## WRh2Zn (P4/mmm)
r²SCAN results
hull distance: 4 meV per atom
energy of cohesion: 5.43 eV/atom
DOS(EF): 0.49 per eV per atom
bare Sommerfeld coefficient: 4.64 mJ/(mol K²)
density ρ: 13.5 g/cm3
E_form (SOC): -0.338 eV/atom

## hexagonal In2CrZr6 (No. 189)
r²SCAN results
hull distance: 84 meV per atom
energy of cohesion: 4.89 eV/atom
DOS(EF): 0.84 per eV per atom
bare Sommerfeld coefficient: 17.73 mJ/(mol K²)
density ρ: 6.86 g/cm3

## tetragonal PdNi6W (No. 123)
r²SCAN results
hull distance: 45 meV per atom
energy of cohesion: 5.00 eV/atom
DOS(EF): 0.50 per eV per atom
bare Sommerfeld coefficient: 9.44 mJ/(mol K²)
density ρ: 11.46 g/cm3
E_form (SOC): -0.002 eV/atom

## trigonal PtKTeO6 (No. 149)
r²SCAN results
hull distance: 34 meV per atom
energy of cohesion: 3.91 eV/atom
DOS(EF): 0.12 per eV per atom
bare Sommerfeld coefficient: 2.61 mJ/(mol K²)
density ρ: 5.38 g/cm3
E_form (SOC): -1.044 eV/atom

## orthorhombic GaIn2Sc8 (No. 71)
r²SCAN results
hull distance: 104 meV per atom
energy of cohesion: 3.95 eV/atom
DOS(EF): 0.76 per eV per atom
bare Sommerfeld coefficient: 19.7 mJ/(mol K²)
density ρ: 4.31 g/cm3

## monoclinic CeH2CP2O6 (No. 12)
r²SCAN+U results
heat capacity at constant volume (50 K): 28 J/(mol K)
heat capacity at constant volume (100 K): 71 J/(mol K)
heat capacity at constant volume (200 K): 131 J/(mol K)
heat capacity at constant volume (298 K): 172 J/(mol K)
heat capacity at constant volume (600 K): 236 J/(mol K)
heat capacity at constant volume (1000 K): 268 J/(mol K)

## hcp osmium (Os)
GGA-PBEsol results
orientation-averaged linear thermal expansion coefficient αL(300 K): 4.699 10⁻⁶/K
mode-averaged Grüneisen parameter at T = 300 K: 2.186
heat capacity at 300 K under constant pressure: 24.22 J/(mol K)
entropy at 298.15 K: 31.86 J/(mol K)
observed: linear thermal expansion coefficient = 4.6 10⁻⁶/K (hcp, 273 to 373 K), Grüneisen parameter = 2.1 (295 K, Grüneisen's first rule), heat capacity = 5.95 cal/(mol K) (hcp), standard entropy = 32.6 J/(mol K) (298.15 K)

## HfTiNbPd (P4mm)
PBEsol+DMFT results
Sommerfeld coefficient: 9.544 mJ/(mol K²)

## orthorhombic BiAu3La (No. 63)
r²SCAN results
hull distance: 101 meV per atom
energy of cohesion: 3.85 eV/atom
DOS(EF): 0.48 per eV per atom
bare Sommerfeld coefficient: 5.70 mJ/(mol K²)
density ρ: 12.78 g/cm3
E_form (SOC): -0.545 eV/atom

## monoclinic VAsP (No. 12)
PET-OMAD-S (machine-learned potential) results
minimum optical phonon frequency ω_min at the Γ point (imaginary modes negative): 158.6 cm-1
orientation-averaged linear thermal expansion coefficient αL(300 K): 7.011 10⁻⁶/K
mode-averaged Grüneisen parameter at T = 300 K: 1.157
heat capacity at 300 K under constant pressure: 66.18 J/(mol K)
entropy at 298.15 K: 69.75 J/(mol K)

## orthorhombic manganese tetraboride (MnB4) (No. 58), uniaxial [001] strain of +1.5%, laterally clamped
PBEsol+DMFT results
Sommerfeld coefficient: 10.300 mJ/(mol K²)

## tetragonal GaIn3Pd4Ba2 (No. 115)
r²SCAN results
hull distance: 59 meV per atom
energy of cohesion: 3.71 eV/atom
DOS(EF): 0.56 per eV per atom
bare Sommerfeld coefficient: 13.2 mJ/(mol K²)
density ρ: 7.71 g/cm3

## Sc2TiSnO6 (P-3)
PET-MAD, harmonic, on a structure that the potential relaxed and DFT didn't results
upper-to-lower edge frequency ratio of the lowest phonon band gap (machine-learning potential, 1 if no gap): 1.01
ZPE (MLIP): 65.3 meV per atom
vibrational entropy at 298 K by a learned potential: 187 J/(mol K)

## Sc2CoRu (Fm-3m)
r²SCAN results
hull distance: 24 meV per atom
energy of cohesion: 5.20 eV/atom
DOS(EF): 0.70 per eV per atom
bare Sommerfeld coefficient: 6.60 mJ/(mol K²)
density ρ: 6.49 g/cm3

## Ta5Mo4Cr (P4/mmm)
r²SCAN results
hull distance: 41 meV per atom
energy of cohesion: 6.71 eV/atom
DOS(EF): 0.69 per eV per atom
bare Sommerfeld coefficient: 16.3 mJ/(mol K²)
density ρ: 13.64 g/cm3
E_form (SOC): -0.135 eV/atom

## PtPd3Ni4 (I4/mmm)
PBEsol+DMFT results
Sommerfeld coefficient: 87.20 mJ/(mol K²)

## pyrite-type rhodium dioxide (RhO2)
r²SCAN results
hull distance: 56 meV per atom
energy of cohesion: 4.61 eV/atom
DOS(EF): 0.33 per eV per atom
bare Sommerfeld coefficient: 2.37 mJ/(mol K²)
density ρ: 7.89 g/cm3
observed: RhO2 (P42/mnm): density = 7.19 g/cm³

## orthorhombic AlPd2La (No. 62)
r²SCAN results
hull distance: 0.0 meV per atom
energy of cohesion: 4.84 eV/atom
DOS(EF): 0.47 per eV per atom
bare Sommerfeld coefficient: 4.40 mJ/(mol K²)
density ρ: 7.85 g/cm3

## tetragonal CrO5P (No. 85)
harmonic phonons (r²SCAN+rVV10, with PBEsol+U's Born charges) results
band-edge frequency ratio f_upper/f_lower of the first phononic bandgap calculated with r2SCAN (1 if no gap exists): 1.04
zero-point energy (r2SCAN): 95.9 meV per atom
entropy of lattice vibrations at 298 K at the r2SCAN level: 100.8 J/(mol K)
harmonic heat capacity at 298 K by r2SCAN: 110.6 J/(mol K)

## tetragonal AlZn12Ag3 (No. 123)
r²SCAN results
hull distance: 52 meV per atom
energy of cohesion: 1.85 eV/atom
DOS(EF): 0.30 per eV per atom
bare Sommerfeld coefficient: 11.4 mJ/(mol K²)
density ρ: 7.94 g/cm3

## tetragonal Ga4Mg4Ba (No. 137)
r²SCAN results
hull distance: 40 meV per atom
energy of cohesion: 2.52 eV/atom
DOS(EF): 0.30 per eV per atom
bare Sommerfeld coefficient: 6.48 mJ/(mol K²)
density ρ: 4.05 g/cm3

## PtAl with Pd on 1 of 12 Pt sites and Ga on 6 of 12 Al sites
r²SCAN results
volume change relative to the constituent elements: -10.6 %
enthalpy of formation: -0.894 eV/atom
energy relative to competing phases: -0.0025 eV/atom

## Ta5Ru6Sb (Immm)
r²SCAN results
hull distance: 68 meV per atom
energy of cohesion: 7.04 eV/atom
DOS(EF): 0.61 per eV per atom
bare Sommerfeld coefficient: 17.2 mJ/(mol K²)
density ρ: 14.3 g/cm3
E_form (SOC): -0.365 eV/atom

## anti-CdCl2-type caesium oxide (Cs2O)
r²SCAN+rVV10 results
50 K vibrational entropy: 33.6 J/(mol K)
100 K vibrational entropy: 68.4 J/(mol K)
200 K vibrational entropy: 113.1 J/(mol K)
298 K vibrational entropy: 141.6 J/(mol K)
600 K vibrational entropy: 192.9 J/(mol K)
1000 K vibrational entropy: 231.0 J/(mol K)
observed: standard entropy = 146.9 J/(mol K) (298.15 K, evaluated compilation)